First-principles data

r2SCAN predicts that Zr<sub>3</sub>PtS in Cmcm has an interband contribution to ε<sub>2</sub> at 3 eV of 10 and an interband contribution to ε<sub>2</sub> at 5 eV of 9.4.

r2SCAN gives AgCrTeF2 in P4/mmm an atomic volume of 18 Å³ per atom.

r2SCAN predicts that Mg4Ag5 in P63/mcm has a mean imaginary part of the interband dielectric function from 800 to 2500 nm of 30.

HSE06 gives Ta<sub>8</sub>Ni<sub>3</sub>Pt in I4<sub>1</sub>22 (remark: doubtful: it includes the strain energy of another functional's geometry) an E<sub>form</sub> of -0.3 eV atom⁻¹.

PBEsol+D3 predicts that Al<sub>2</sub>O<sub>3</sub> in P6<sub>3</sub>/mmc has a computed direct gap E<sub>g</sub>,dir of 4.346 eV. When Al2O3 (R-3c) is measured, the band gap is 8.8 eV.

PBEsol gives Ti<sub>3</sub>Mn<sub>2</sub>Fe in P4/mmm an E<sub>form</sub> of -0.4 eV atom⁻¹.

r2SCAN+rVV10 predicts that Tl3RhPa2Se6 in C2/m, monoclinic has an atomic volume of 25 Å³ per atom.

r2SCAN+rVV10 gives Tl<sub>4</sub>Pu<sub>3</sub>TiS<sub>8</sub> in R-3m a spontaneous magnetization of 0.46 T.

r2SCAN + spin-orbit coupling predicts that C<sub>13</sub>H<sub>18</sub>N<sub>2</sub>O in P2<sub>1</sub> has a valence-band spin splitting of 0.00 meV and a spin splitting Δ<sub>CB</sub> of 0.00 meV.

r2SCAN+rVV10 gives V(110) on TiAl-ended Ti3AlN(001) (antiperovskite structure) a work of separation (WoS) of 3.74 J/m^2, a work of adhesion W<sub>ad</sub> (at most 2γ_metal) of 3.74 J/m^2, a contact angle of 73.7 degrees and a metal–substrate distance of 2.24 Å.

r2SCAN+rVV10 gives InAsSe<sub>3</sub> in P2<sub>1</sub>/m an interlayer sliding barrier of 1.92 meV/Å² and a sliding energy barrier (higher value if there are two interlayer gaps) of 1.92 meV/Å².

r2SCAN gives CsNp2O7 in P2/m an atomic volume of 19 Å³ per atom.

LDA gives PtBiS(001) surface in P2<sub>1</sub>3 (slab thickness = 9.4 Å) an average DOS within approximately ±0.2 eV of the Fermi level of 0.385 states/eV per atom.

HSE06 predicts that a randomly substituted solid solution of AgGa<sub>0.125</sub>In<sub>0.875</sub>Se<sub>2</sub> in I-42d has a computed electronic band gap E<sub>g</sub> with SOC included of 0.94 eV and a computed E<sub>g</sub> bowing factor of 0.14 eV.

r2SCAN+U gives SrEu<sub>2</sub>NpO<sub>6</sub> in C2/m a Sr-site V<sub>zz</sub> of 10.7 ×10²¹ V/m², a η of the EFG at Sr of 0.73, an absolute value of the nuclear quadrupole coupling constant of strontium of 79.0 MHz and a highest Sr NQR frequency of 12.6 MHz.

r2SCAN+U predicts that Pb<sub>2</sub>NiPuO<sub>8</sub> in Cmmm has a Pb-site V<sub>zz</sub> of 25.9 ×10²¹ V/m², a η of the EFG at Pb of 0.55, a Ni-site V<sub>zz</sub> of 2.06 ×10²¹ V/m², a η of the EFG at Ni of 0.65, an absolute value of the nuclear quadrupole coupling constant of nickel of 8.07 MHz and a highest Ni NQR frequency of 4.31 MHz.